Crystal & Space group & Case & Theory & Remark & Result & experiment \\
\hline
TiAl2Ru3 & P4/mmm & - & PBEsol & - & elastic stiffness c33 370.8 GPa; elastic stiffness c44 99.08 GPa; direction-averaged Drude plasma frequency 6.082 eV; intraband plasma energy for polarisation parallel to the basal plane 6.216 eV; c-axis unscreened plasma energy 5.806 eV; orientation-averaged ρλ product 7.598 10⁻¹⁶ Ω m² & - \\
TaSiC2 & P3m1 & - & r2SCAN & - & lowest ω_opt(Γ) (< 0 if imaginary) 154.0 1/cm; phonon-limited basal-plane resistivity at room temperature 75.83 uOhm cm; phonon-induced electrical resistivity in the c direction at room temperature 77.83 uOhm cm; EPC constant λ 0.960; average distance an electron travels between collisions at room temperature 2.246 nm & - \\
MoAsP & Cmc2_1 & - & r2SCAN & - & density ρ 7.05 g/cm3; ΔE vs. competing phases 41 meV atom⁻¹; crystal binding energy relative to isolated atoms 4.39 eV atom⁻¹; DOS(E_F) 0.17 per eV per atom & - \\
CdBr2 & - & sheet, two layers, parallel, Br over Br & LDA & - & interlayer binding energy of the bilayer 0.056 J m-2 & - \\
Li3Ag9Au4Te8 & R3 & - & HSE06 & - & calculated E_g (direct) 0.99 eV; calculated band gap with SOC 0.73 eV & - \\
Na3CrO4 & I-42m & - & r2SCAN & - & density ρ 2.64 g/cm3; crystal binding energy relative to isolated atoms 4.23 eV atom⁻¹ & - \\
LiBaMnO3 & Cmcm & - & r2SCAN+U & - & maximum magnetic moment on an individual atom 3.22 Bohr magnetons; volume magnetization μ_0M 0.00 T; energy gain of the FM state over the most stable alternative spin configuration -34 meV per magnetic atom & - \\
CuAg3Br4 & Pm-3m & - & BLYP & doubtful: it includes the strain energy of another functional's geometry & mixing enthalpy with respect to Fm-3m AgBr and Fm-3m CuBr 21.46 meV atom⁻¹ & - \\
K4LiAu & P4/nmm & spin-restricted & r2SCAN & - & density ρ 1.83 g/cm3; crystal binding energy relative to isolated atoms 1.54 eV atom⁻¹; DOS(E_F) 0.573 per eV per atom & - \\
MgSnP2 & P-4m2 & - & r2SCANh & - & calculated bandgap 1.49 eV & - \\
RuNbN & P4/nmm & - & PBEsol & - & electronic density of states near the Fermi level (within about 0.2 eV) 0.724 states/eV per atom; direction-averaged Drude plasma frequency 4.511 eV; intraband plasma energy for polarisation parallel to the basal plane 5.175 eV; c-axis unscreened plasma energy 2.737 eV; orientation-averaged ρλ product 10.54 10⁻¹⁶ Ω m²; ab-plane ρ × λ 8.234 10⁻¹⁶ Ω m² & - \\
Li5Mg3Pd5Ge5 & R3m & - & r2SCAN & - & density ρ 5.95 g/cm3; ΔE vs. competing phases 36 meV atom⁻¹; crystal binding energy relative to isolated atoms 3.45 eV atom⁻¹; DOS(E_F) 0.34 per eV per atom & - \\
wurtzite magnesium telluride & - & - & GW (G₀W₀@PBE) & - & calculated minimum direct band gap 3.713 eV & band gap = 3.49 eV (β, wurtzite, direct) \\
BaAg4S3 & Cmcm & - & HSE06 & - & calculated bandgap 1.82 eV & - \\
InGaP2 & P3m1 & - & r2SCAN+rVV10 & doubtful: it includes the strain energy of another functional's geometry & formation enthalpy -0.38 eV atom⁻¹ & - \\
CaSeO4 & I41/a & - & PBEsol & without LO-TO splitting & highest Γ-point phonon frequency 836 1/cm & - \\
cesium tetrachlorocobaltate & Pnma & - & r2SCAN+U+rVV10 & - & atomic volume 32.1 Å³/atom & - \\
TiSi2C3 & I-4m2 & +0.5% biaxial strain parallel to (001) & GLLB-SC & - & calculated bandgap 1.74 eV & - \\
wurtzite aluminum nitride & P6_3mc & - & GLLB-SC & - & m_h* (harmonic average over directions) 0.710 m0 & - \\
zinc-blende ZnPo & - & - & HSEsol & - & formation enthalpy -0.34 eV atom⁻¹ & - \\
Sn6As2P3S & Cmmm & - & anisotropic Eliashberg theory in r2SCAN & - & anisotropic Migdal–Eliashberg critical temperature T_c calculated with r²SCAN 6.5 K & - \\
TaRuNiAl & P4mm & - & PBEsol & - & θ_D^el 333.6 K & - \\
LiSc2Al & Fm-3m & - & r2SCAN & - & formation enthalpy -0.24 eV atom⁻¹ & - \\
CuHgSBr & Pmn2_1 & - & r2SCAN+D4 & - & density ρ 6.37 g/cm3; ΔE vs. competing phases 69 meV atom⁻¹ & CuHgSBr (orthorhombic): density = 6.57 g/cm³ (298 K, experimental density) \\
PaTcBN & P4/nmm & - & r2SCAN & the magnetic order is undecided & net spin moment 0.04 μ_B/atom & - \\
InGa3N4 & Pm & - & HSE06@PBE & - & calculated bandgap 1.93 eV & In0.25Ga0.75N (alloy, wurtzite, P63mc): band gap = 2.71 eV (film, spectroscopic ellipsometry) \\
CsInSiS4 & C2 & - & r2SCAN+rVV10 & - & ΔE vs. competing phases 29 meV atom⁻¹ & - \\
Na4BaTe2 & R3m & - & r2SCAN+rVV10, for the best-conducting or the mean polarisation & - & lowest plasmon energy for the electric field along the most conductive direction or averaged over directions 1.49 eV & - \\
Li3MnNH2 & P4/nmm & - & r2SCAN+rVV10 & - & density ρ 2.34 g/cm3; crystal binding energy relative to isolated atoms 2.99 eV atom⁻¹ & - \\
AgVF4 & I4_1md & - & r2SCAN+rVV10 & - & formation enthalpy -2.52 eV atom⁻¹ & - \\
Zr5CdPb3 & P63/mcm & - & r2SCAN & - & atomic volume 22.7 Å³/atom & - \\
lead selenide & I4_1/a & - & PBE & - & density ρ 7.47 g/cm3; ΔE vs. competing phases 108 meV atom⁻¹; crystal binding energy relative to isolated atoms 3.24 eV atom⁻¹ & PbSe (Fm-3m): cohesive energy = 523 kJ/mol (heats of formation); PbSe (clausthalite, cubic, Fm-3m): density = 8.1 g/cm³ (single crystal) \\